## inverse Heusler CoFe2Ge
r2SCAN results
magnetization M: 1.47 μB per atom
experimental value: saturation moment per atom = 1.25 μB (polycrystal, 5 K, SQUID magnetometry at 5 T)

## Pt5Ni4 in I4/mmm
r2SCAN results
ωp: 5.34 eV
root-mean-square Fermi velocity: 4.75 ×10⁵ m/s
ρλ: 9.46 ×10⁻¹⁶ Ω m²
minimum plasma frequency: 5.16 eV
largest principal plasma frequency: 5.70 eV
ρλ product along the best axis: 8.61 ×10⁻¹⁶ Ω m²